Simulation summary

We ran r2SCAN+U+rVV10 on RbMgMoCl₆ (rubidium magnesium molybdenum chloride) (P312) and found that its formation energy per atom is -1.8 eV per atom. When intermetallic Ca₃Cu₇Ag₂ (R-3m) is calculated with DFT-r2SCAN, the formation energy per atom is -0.1 eV per atom. We ran DFT (LDA) on Mg2GeSiN4 (I-4) and found that its formation energy per atom is -1.2 eV per atom. When MoSi₂ (molybdenum silicide) (Pnma) is calculated with DFT-HSE06 (remark: doubtful: it includes the strain energy of another functional's geometry), the formation energy per atom is -0.5 eV per atom. When MoSi2 (I4/mmm) is measured, the formation enthalpy is -132 kJ/mol, or -0.455 eV/atom (298 K, Knudsen effusion). We ran DFT-HSE06 on intermetallic MnFe₄Pt₃ (Pm) (remark: doubtful: it includes the strain energy of another functional's geometry) and found that its formation energy per atom is -0.2 eV per atom. When NaLi2AsBr6 (R-3) is calculated with DFT-HSE06, the formation energy per atom is -1.2 eV per atom. When Sn6SiO8 (F-43m) is calculated with DFT-r2SCAN, the formation energy per atom is -1.7 eV per atom. We ran DFT-r2SCAN on Cu₃WSe₄ (copper tungsten selenide) (P-43m) and found that its formation energy per atom is -0.3 eV per atom. When intermetallic SrNi₃ (R-3m) is calculated with DFT-r2SCAN, the formation energy per atom is 0.0 eV per atom. When Co₃Ni₂Si₅ (cobalt nickel silicide) (P4/mmm) is calculated with DFT (LDA) (remark: doubtful: it includes the strain energy of another functional's geometry), the formation energy per atom is -0.5 eV per atom. We ran DFT-PBEsol on Au2CdSiSe3Te (Cm) and found that its formation energy per atom is -0.2 eV per atom. We ran r2SCAN+rVV10 on C₅H₁₁GdO₈ (P2₁/m) and found that its formation energy per atom is -1.1 eV per atom.